Crystal, Space group, lab value, Theory, Result
Sc4TiZn5, "P4/mmm, tetragonal", -, DFT-r2SCAN, G 50.7 GPa; elastic modulus 127 GPa; transverse contraction ratio 0.26; calculated density 5.16 g/cm3; bulk modulus (K) 87.4 GPa; universal anisotropy factor A_U 1.8
MnCd2, "Immm, orthorhombic", -, DFT-r2SCAN, G 26 GPa; elastic modulus 69 GPa
NbRuSi, Pnma, -, DFT-r2SCAN, G 107 GPa; elastic modulus 280 GPa; transverse contraction ratio 0.31; calculated density 8.34 g/cm3; bulk modulus (K) 241 GPa; universal anisotropy factor A_U 0.24
Sc3Pd2Ag3, P-62m, -, DFT-r2SCAN, G 35.2 GPa; elastic modulus 94.2 GPa; transverse contraction ratio 0.34; calculated density 7.43 g/cm3; bulk modulus (K) 95.0 GPa; universal anisotropy factor A_U 0.16
SrGe2F6, "C2/c, monoclinic", -, DFT-r2SCAN, G 10.0 GPa; elastic modulus 25.1 GPa; transverse contraction ratio 0.25; calculated density 3.40 g/cm3; bulk modulus (K) 14.4 GPa; universal anisotropy factor A_U 3.4
Cu5Zn8, "I-43m, cubic", "bulk modulus = 121 GPa (synchrotron powder XRD in a diamond anvil cell to 50 GPa); Cu5Zn8 (I-43m): Young's modulus = 186.8 GPa (polycrystal, film, nanoindentation)", DFT-r2SCAN, G 68.5 GPa; elastic modulus 174 GPa; transverse contraction ratio 0.27; calculated density 8.37 g/cm3; bulk modulus (K) 126 GPa; universal anisotropy factor A_U 0.05
Ta2W2O11, R-3m, -, r2SCAN+rVV10, G 26.4 GPa; elastic modulus 68.9 GPa; transverse contraction ratio 0.31; calculated density 6.55 g/cm3; bulk modulus (K) 42.8 GPa; universal anisotropy factor A_U 2.5
VOF3, P21/c, "VOF3 (phase not stated): density = 2.459 g/cm³ (293 K, pycnometry)", r2SCAN+rVV10, G 20.0 GPa; elastic modulus 46.7 GPa; transverse contraction ratio 0.17; calculated density 3.50 g/cm3; bulk modulus (K) 21.1 GPa; universal anisotropy factor A_U 1.1
TlCu3In6SiTe13, "P1, triclinic", -, r2SCAN+rVV10, G 14 GPa; elastic modulus 36 GPa
C12H8CdN4O2, "P21/c, monoclinic", -, r2SCAN+rVV10, G 10.5 GPa; elastic modulus 26.5 GPa; transverse contraction ratio 0.26; calculated density 2.02 g/cm3; bulk modulus (K) 8.3 GPa; universal anisotropy factor A_U 13
Mg3Ni2Ir3B, "P-62m, hexagonal", -, DFT-r2SCAN, G 79.5 GPa; elastic modulus 208 GPa; transverse contraction ratio 0.30; calculated density 11 g/cm3; bulk modulus (K) 177 GPa; universal anisotropy factor A_U 0.02
SrLa2IrO6, "P21/c, monoclinic", -, DFT-r2SCAN, G 40.9 GPa; elastic modulus 112 GPa; transverse contraction ratio 0.36; calculated density 7.43 g/cm3; bulk modulus (K) 135 GPa; universal anisotropy factor A_U 0.82
Ca2Rh2ZnAl, "Ibam, orthorhombic", -, DFT-r2SCAN, G 25.9 GPa; elastic modulus 68.1 GPa; transverse contraction ratio 0.32; calculated density 5.23 g/cm3; bulk modulus (K) 61.6 GPa; universal anisotropy factor A_U 0.63
Cu2CdGeSe2S2, Fmm2, -, DFT-r2SCAN, G 26.9 GPa; elastic modulus 71.6 GPa; transverse contraction ratio 0.33; calculated density 5.19 g/cm3; bulk modulus (K) 69.8 GPa; universal anisotropy factor A_U 0.90
MgAg4In2, P63/mmc, -, DFT-r2SCAN, G 19.2 GPa; transverse contraction ratio 0.38; calculated density 8.31 g/cm3; bulk modulus (K) 74.4 GPa; K/μ 3.88
Rh2AgB, P-3m1, -, DFT-r2SCAN, G 33.8 GPa; elastic modulus 94.6 GPa; transverse contraction ratio 0.40; calculated density 10.2 g/cm3; bulk modulus (K) 146 GPa; universal anisotropy factor A_U 1.2